tetragonal Ti$_4$NiAg (P4/mmm, tetragonal) | PBEsol | volume: 15.4 Å³ per atom
orthorhombic Zr$_3$Ti$_3$MnCo$_2$Pd$_3$ (Cmm2, orthorhombic) | SevenNet-l3i5 (machine-learned potential) | volume: 16.2 Å³ per atom
monoclinic calcium tungstate (CaWO$_4$) (P2/c, monoclinic), under biaxial strain of +0.8% in the (100) plane | PET-MAD-S 1.6 (machine-learned potential) | volume: 12.7 Å³ per atom [measured: unstrained CaWO4 (I41/a): volume 13.02 Å³/atom (298 K, diffraction)]
Hf3SnB (Cmcm) | r2SCAN | volume: 19.0 Å³ per atom
monoclinic CsLa(CO$_3$)$_2$ (C2/c, monoclinic) | r2SCAN | volume: 15.8 Å³ per atom
Magnéli phase V$_5$O$_9$ | vdW-DF2 | volume: 10.7 Å³ per atom [measured: volume 10.00 Å³/atom (diffraction)]
orthorhombic YRh$_2$Bi$_2$ (Pmmn, orthorhombic) | r2SCAN | volume: 22.5 Å³ per atom
orthorhombic Y$_3$MgSn$_2$ (Pmn2$_1$, orthorhombic) | r2SCAN | volume: 27.6 Å³ per atom
InGa5P2As4 (Pm) | GFN1-xTB (tight binding) | volume: 23.7 Å³ per atom
triclinic Zn$_4$Se$_3$SF$_4$ (P1, triclinic) | PBEsol | volume: 20.6 Å³ per atom
K2In(HF2)Se2 (C2221) | r2SCAN+rVV10 | volume: 20.8 Å³ per atom
hexagonal Lu$_5$Si$_3$ (P6$_3$/mcm, hexagonal) | r2SCAN | volume: 22.2 Å³ per atom [measured: volume 22.35 Å³/atom (diffraction)]
SiO2 (Ima2) | r2SCAN | volume: 17.9 Å³ per atom [measured: SiO2 (P3221): volume 12.55 Å³/atom (diffraction)]
cubic NiGaSn (F$\bar{4}$3m, cubic) | r2SCAN | volume: 17.2 Å³ per atom
trigonal Ga$_3$AlP$_2$Sb$_2$ (P3m1, trigonal), uniaxially strained by +1% along [11$\bar{2}$0] | PBEsol | volume: 24.4 Å³ per atom
monoclinic Zr$_2$In (C2/m, monoclinic) | r2SCAN+rVV10 | volume: 22.5 Å³ per atom
orthorhombic HfNb$_2$WP$_4$ (Pmm2, orthorhombic) | PBEsol | volume: 15.6 Å³ per atom
cubic Nb$_4$Ti$_4$Ru$_4$Al$_3$Ga (P$\bar{4}$3m, cubic) | r2SCAN | volume: 15.6 Å³ per atom
tetragonal Cr$_2$Mn$_3$Al (P4/mmm, tetragonal), P = 5 GPa | rSCAN | volume: 10.9 Å³ per atom
orthorhombic ZrPd$_3$Au$_4$ (Immm, orthorhombic) | r2SCAN | volume: 16.8 Å³ per atom
Mg14SnSb (P-6m2) | r2SCAN | volume: 22.6 Å³ per atom
orthorhombic MgPd$_2$Ga (Cmcm, orthorhombic) | HSEsol | volume: 14.6 Å³ per atom
monoclinic Tl$_3$PuSb$_2$Se$_6$ (C2/m, monoclinic) | r2SCAN+rVV10 | volume: 28.9 Å³ per atom
trigonal CsNaPbF$_6$ (P312, trigonal) | r2SCAN+rVV10 | volume: 20.8 Å³ per atom
cubic MgScIrSn (F$\bar{4}$3m, cubic) | MACE-MPA-0 (machine-learned potential) | volume: 17.9 Å³ per atom
orthorhombic Cd$_3$BeO$_4$ (Pnma, orthorhombic) | r2SCAN | volume: 13.3 Å³ per atom
Ca10(CO3)(PO4)6 (P1) | r2SCAN | volume: 12.3 Å³ per atom
cubic BaSrAlSbO$_6$ (F$\bar{4}$3m, cubic) | r2SCAN | volume: 12.2 Å³ per atom
cubic PdNiZnIn (F$\bar{4}$3m, cubic) | MACE-MPA-0 (machine-learned potential) | volume: 15.2 Å³ per atom
cubic BaPtSi (P2$_1$3, cubic) | r2SCAN | volume: 24.8 Å³ per atom
BC8 silicon | PET-OMAD-S (machine-learned potential) | volume: 18.0 Å³ per atom [measured: volume 18.26 Å³/atom (diffraction)]
orthorhombic Tl$_3$AsSe$_4$ (Pnma, orthorhombic) | r2SCAN+rVV10 | volume: 29.7 Å³ per atom